DFT results

| Formula | Space group | Functional | Remark | Result | measured |
|---|---|---|---|---|---|
| Zr2NbGa2 | P4/mbm | r2SCAN | The state that began with all its spins parallel has lost its moments, and lies 14 meV per spin above this order in r2SCAN, which is far less than parallel spins do in the model. So its spins don't follow the model, and none of these values can be relied on | Curie–Weiss temperature -88 K; magnon bandwidth W 134 meV | - |
| KLiRhF6 | P312 | r2SCAN | - | Curie–Weiss temperature 0.29 K | - |
| CsInNbCl6 | C2/c | r2SCAN+rVV10 | - | Curie–Weiss temperature 9.2 K | - |
| Ag2TcI6 | R-3 | r2SCAN+rVV10 | - | Curie–Weiss temperature -153 K | - |
| BaFe2N2 | Ibam | r2SCAN | - | Curie–Weiss temperature -2310 K | - |
| SrCu4TiO(PO4)4 | P4212 | r2SCAN+U | - | Curie–Weiss temperature -11 K | - |
| BaMnSnF6 | P3 | r2SCAN+U | - | Curie–Weiss temperature -2.0 K | - |
| LiTl2VCl6 | C2/m | r2SCAN+U+rVV10 | - | Curie–Weiss temperature -8.1 K | - |
| BaGd2PdO5 | P4/mbm | r2SCAN | - | Curie–Weiss temperature -11 K | - |
| Cs2Mn3S4 | Ibam | r2SCAN | - | Curie–Weiss temperature -1620 K | - |
| Tutton's salt K2Fe(SO4)2·6H2O | - | r2SCAN+U | - | Curie–Weiss temperature 0.037 K | - |
| Li2FeSi4O10 | P-1 | r2SCAN+U | - | Curie–Weiss temperature 6.8 K | - |
| HfWO4 | Cmmm | r2SCAN+U | - | Curie–Weiss temperature -101 K | - |
| Mn4CrF10 | R-3m | r2SCAN+U | - | Curie–Weiss temperature -28 K | - |
| CaMg2TcN4 | Pmn21 | r2SCAN | - | Curie–Weiss temperature 27 K | - |
| ScFeRhSi2 | I-4m2 | r2SCAN | The state that began with all its spins parallel has lost its moments, and lies 30 meV per spin above this order in r2SCAN, which is far less than parallel spins do in the model. So its spins don't follow the model, and none of these values can be relied on | Curie–Weiss temperature -484 K; magnon bandwidth W 236 meV; highest magnon speed 120 km s⁻¹ | - |
| Co2GaAl | Fm-3m | r2SCAN | - | Curie–Weiss temperature -206 K | - |
| Cu6InO8 | Fm-3m | r2SCAN | - | Curie–Weiss temperature -130 K | - |
| CsIn2CrF6 | Pnnm | r2SCAN+U | - | Curie–Weiss temperature -0.057 K | - |
| Ag2NbVS4 | P-6m2 | r2SCAN | The state that began with all its spins parallel has lost its moments, and lies 66 meV per spin above this order in r2SCAN, which is far less than parallel spins do in the model. So its spins don't follow the model, and none of these values can be relied on | Curie–Weiss temperature -1390 K | - |
| NiGa2O4 | Imma | r2SCAN+U | - | Curie–Weiss temperature -33 K | - |
| delafossite cuprous chromite | - | r2SCAN+U | - | Curie–Weiss temperature -42 K | Curie-Weiss temperature -211 K (for Cr) |
| BiCrTaO6 | Cmm2 | r2SCAN+U | - | Curie–Weiss temperature -39 K | - |
| BaNi3V2O8(OH)2 | R-3m | r2SCAN+U | Some of its fitted couplings may be false, so none of these values can be relied on | Curie–Weiss temperature -4.4 K | - |
| BaCrSbO6 | P312 | r2SCAN+U | - | Curie–Weiss temperature -2.9 K | - |
| CoN2F2 | P-3m1 | r2SCAN+rVV10 | - | Curie–Weiss temperature -9.8 K | - |
| NiPdV2O8 | P-3m1 | r2SCAN+U | - | Curie–Weiss temperature 0.40 K | - |
| La2RhRuO8 | P-1 | r2SCAN | - | Curie–Weiss temperature -133 K | - |
| CrTiO3(OH) | Pmc21 | r2SCAN+U | - | Curie–Weiss temperature -26 K | - |
| SrCu(TeO3)2 | C2/c | r2SCAN+U | - | Curie–Weiss temperature -13 K | - |
| Ag2VO(P2O7) | P21/c | r2SCAN+U | - | Curie–Weiss temperature -4.7 K | - |
| Ca2Mn2Si4O11(OH)4·2H2O | C2 | r2SCAN+U | - | Curie–Weiss temperature 121 K | - |